Computed values

According to HSE06, ordered SnSe0.5S0.5 [R3m] has a computed lowest direct bandgap of 1.19 eV, a computed E_gap with SO coupling of 0.10 eV and a computed minimum vertical band gap in the presence of SOC of 1.05 eV.

According to r2SCAN, CdGa2ZrO6 [C2/c] has a formation enthalpy of -2.38 eV per atom.

At the r²SCAN+U level, BaNi2(PO4)2 [R-3] (evaluated at temperature T = 600 K) shows a median speed of the phonons responsible for heat conduction along the hardest heat-flow direction of 2.0 km s⁻¹ and a κ-weighted median phonon lifetime for transport along the least conductive direction of 6.0 ps.

At the r²SCAN+U and HSE06 level, SrV4O10 [Cm] shows a C11 of 178 GPa, a C12 of 89.0 GPa, a C13 of 57.4 GPa, a C22 of 269 GPa, a C23 of 69.6 GPa and a C33 of 107 GPa.

At the r²SCAN+rVV10 level, body-centered cubic W (100) with a NbAs (001) overlayer, fit 2 shows a shortest interatomic distance across the interface of 2.46 angstrom.

According to PBEsol+DMFT, Ca2FeRh3 [R-3m] (remark: not the ground state) has a maximum dynamically screened moment of a d shell in the paramagnetic state of 2.411 μ_B and a highest instantaneous on-site magnetic moment of the d electrons of 2.673 μ_B.

At the r²SCAN+U level, a (100)-oriented Cs3Co(NO2)6 surface [Fm-3] (terminated by half a plane of Cs over 2 O) shows a Δz of surface Cs (positive away from the slab center) of -0.34 angstrom.

According to r2SCAN, SrTiRuO6 [P2] has a minimum Ru–O interatomic distance of 1.84 angstrom, a minimum Ti–O interatomic distance of 1.88 angstrom and a minimum Sr–O interatomic distance of 2.52 angstrom.

According to r2SCAN, Sr2Y2CP2 [R-3m] has a density ρ of 3.66 g/cm^3, an energy relative to competing phases of 282 meV/atom, an energy of cohesion of 4.59 eV per atom and a total DOS at the Fermi energy of 0.26 per eV per atom.

According to r2SCAN, rock-salt AgBr (remark: without LO-TO splitting) has a highest-frequency Γ mode without LO–TO splitting of 83 cm-1. As measured, it has a highest zone-centre phonon of 85 cm⁻¹ (25 K, far-infrared reflection).

According to r²SCAN+rVV10, Ag2CdSnTe3S [Cm] has a sulfur electric field gradient (Vzz) of 10.2 ×10²¹ V/m², a S quadrupolar asymmetry parameter ηQ of 0.34, a S quadrupolar coupling constant CQ (absolute value) of 17.1 MHz and a highest zero-field quadrupole resonance frequency of the S nuclei of 8.72 MHz.

At the HSE06 level, the point defect Ti(Hf) in ordered Hf0.5Zr0.5Cr2 [F-43m] (1 out of 4) shows a substitution energy E_sub of -0.05 eV.

According to r²SCAN+rVV10, C14H13N5O5S [P-1] has a splitting of the top two valence bands of 0.34 eV.

According to HSE06, the (001) surface of H-type La2Si2O7 [P-1] (ending in O over LaO3, from the bulk band edges) has a VBM depth below vacuum of 7.38 eV.

According to r2SCAN, the (100) surface of Sr2HfSiO6 [Fm-3m] (remark: from the mean of two faces 2.3 eV apart; about 0.9 eV more on a face of like energy) has a surface EA (semi-local DFT) of 0.06 eV and a surface ionization energy (IE) calculated with a semilocal XC functional of 4.98 eV.

At the r²SCAN+rVV10 level, Sr8Ag2P [C2/m] shows a number of interstitial electrons per formula unit of 0.35.

According to r²SCAN+rVV10, Cd2SnAs4 [Pnma] (evaluated at temperature T = 600 K) has a phonon frequency below which 50% of the heat is carried for a grain size of 100 nm of 29 cm-1 and a phonon frequency below which 90% of the heat is carried for a grain size of 100 nm of 78 cm-1.

At the r²SCAN+D3(BJ)-ATM level, Hf2H4Se3S [Cm] (remark: doubtful) shows an electron band mass of 0.55 mₑ.

At the r²SCAN with HSE06 band edges level, Si on Mg's site in high-temperature clinoenstatite (MgSiO3) [C2/c] (site 4e at 0 0.1 0.25) (remark: further charges may be stable) shows a 300 K emission peak width (FWHM) for capture of a VBM hole by the +1 charge state of 0.99 eV.

According to r2SCAN, CdAl3PbAs5 [P1] has a formation enthalpy of -0.39 eV per atom.

According to r2SCAN, Zr2CO [R-3m] has a mean density of states in a window of roughly ±0.2 eV centred on EF of 0.280 states/eV per atom, a mean Fermi speed of 6.672 10⁵ m/s, a Drude ħω_p (rms average over x, y and z) of 5.824 eV, an intraband plasma energy for polarisation parallel to the basal plane of 6.689 eV, an ωp ∥ c of 3.504 eV and a direction-averaged ρλ of 12.39 10⁻¹⁶ Ω m².

According to r2SCAN, YNi3ZnAl [P-62m] has a computed band gap of 0.00 eV.

At the r²SCAN + SOC level, holes in Ag2Te [P2_12_12_1] (remark: The undoped crystal's own electrons and holes change the coefficient by 10 μV/K or more up to 10²⁰ per cm³ at 300 K, up to 10²⁰ at 600 K and up to 10²⁰ at 900 K, and the second set's often at heavier doping and lower temperature too. Those values, of which some even have their sign reversed, hang on the overlap, and on giving electrons and holes the same relaxation time. r2SCAN can close a real gap. HSE06 gives these bands no gap) shows a largest ratio of power factor to scattering time at 300 K of 4.0 ×10¹⁰ W/(m K² s), a largest ratio of power factor to scattering time at 600 K of 15 ×10¹⁰ W/(m K² s) and a largest ratio of power factor to scattering time at 900 K of 28 ×10¹⁰ W/(m K² s).

At the r2SCAN level, ScMgRuCu [F-43m] shows a formation enthalpy of -0.23 eV per atom.

At the HSE06 level, CuScS2 [P-4m2] (on the lattice of CuInS2) shows a computed lowest direct band-gap energy E_dir of 2.960 eV and a 50th-percentile optical transition energy of 6.008 eV. Experimentally, unstrained CuScS2 (P3m1) has a smallest direct gap of 2.3 eV (optical absorption).

According to r2SCAN, Li4Tl3Pb [I4/mmm] has an electron occupation of the 6p subshell per lead atom of 3.0 and an EF-referenced center of mass of the occupied Pb 6p partial DOS of -2.02 eV.

According to r2SCAN, LaCu9Zn2 [I41/amd] has a minimum Cu–Zn interatomic distance of 2.46 angstrom and a minimum La–Cu interatomic distance of 3.19 angstrom.

According to r²SCAN+D3(BJ)-ATM+SOC, PtAg3 [Pm-3m] has a mean density of states in a window of roughly ±0.4 eV centred on EF of 0.307 states/eV per atom.

At the HSE06 level, a (010)-oriented IrIn3 surface [Pnma] (4.2 Å slab) shows a work function Φ of 3.95 eV.

At the rev-vdW-DF2 level, PtMn [P4/mmm] (+1.6% uniaxial strain along [001]) shows a magnetic moment of 0.00 μ_B/atom.

According to PET-MAD-S 1.6 (machine-learned potential), TiPdZn2 [F-43m] (remark: without LO-TO splitting) has a highest-frequency Γ mode without LO–TO splitting of 242 cm-1.

According to r2SCAN, Ba2AgZn4Ge3 [P-4m2] has a barium electric field gradient (Vzz) of 3.67 ×10²¹ V/m², a Ba quadrupolar asymmetry parameter ηQ of 0.43, a Ba quadrupolar coupling constant CQ (absolute value) of 21.0 MHz, a highest zero-field quadrupole resonance frequency of the Ba nuclei of 10.8 MHz, a silver electric field gradient (Vzz) of 8.87 ×10²¹ V/m² and an Ag quadrupolar asymmetry parameter ηQ of 0.00.